r2SCAN+rVV10 predicts that K4LaY3Te8 (R-3m) has a volume of 35.8 Å³/atom.
PET-OMAD-S (machine-learned potential) gives TaRh2 (Cmmm) (+1.6% biaxial strain parallel to (001)) a volume of 14.9 Å³/atom.
DFT (r2SCAN) predicts that Ga2Se5 (C2/c) has a volume of 26.8 Å³/atom.
DFT (r2SCAN) predicts that Hf3Nb3Ir2 (Pmm2) has a volume of 18.0 Å³/atom.
PET-OMat-S (machine-learned potential) gives gamma′-Ni3Al (Pm-3m) a volume of 11.2 Å³/atom.
BEEF-vdW predicts that MgPbCdSnTe4 (P2/m) has a volume of 31.9 Å³/atom.
r2SCAN+rVV10 gives Cs2SiS3 (C2/m) a volume of 32.5 Å³/atom.
r2SCAN+rVV10 gives BaCaPdZn (R3m) a volume of 32.4 Å³/atom.
r2SCAN+rVV10 predicts that Ba5Ge2Te2 (Cmce) has a volume of 38.1 Å³/atom.
DFT-PBEsol gives CsPbBr3 (cesium lead tribromide) (I4/mcm) a volume of 39.2 Å³/atom. As measured, CsPbBr3 (Pnma) has a volume of 39.66 Å³/atom (293 K, diffraction).
DFT (r2SCAN) gives TiTa5Ru6 (Immm) a volume of 15.5 Å³/atom.
DFT (r2SCAN) predicts that NdZr3Ta2 (C2/m) has a volume of 23.3 Å³/atom.
DFT (r2SCAN) gives WC-type vanadium mononitride a volume of 8.5 Å³/atom. In experiments on VN (Fm-3m), the volume is 8.79 Å³/atom (diffraction).
DFT (r2SCAN) predicts that La4Rh (I41/amd) has a volume of 35.0 Å³/atom.
r2SCAN+rVV10 gives NpCl2F (Cm) a volume of 23.2 Å³/atom.
DFT (r2SCAN) gives Zn2NI (Pnma) a volume of 19.8 Å³/atom.
DFT (r2SCAN) predicts that Sc2Rh3In2 (R-3m) has a volume of 18.2 Å³/atom.
DFT (r2SCAN) gives AgCu2VTe4 (P-42m) a volume of 27.9 Å³/atom.
hybrid DFT (HSE06) gives BaPdS2 (Cmcm) a volume of 25.9 Å³/atom.
DFT (r2SCAN) predicts that Pb4MnSe2Te3 (I4mm) (remark: not the ground state) has a volume of 31.1 Å³/atom.
hybrid DFT (HSE06) predicts that In4N3As (Pmm2) has a volume of 18.0 Å³/atom.
r2SCAN+rVV10 gives C18H28Br2O2 (P-1) a volume of 9.0 Å³/atom.
DFT (r2SCAN) gives CaNi6Zn6 (Immm) a volume of 13.2 Å³/atom.
DFT (LDA) predicts that RbCdIrCl6 (P312) has a volume of 27.5 Å³/atom.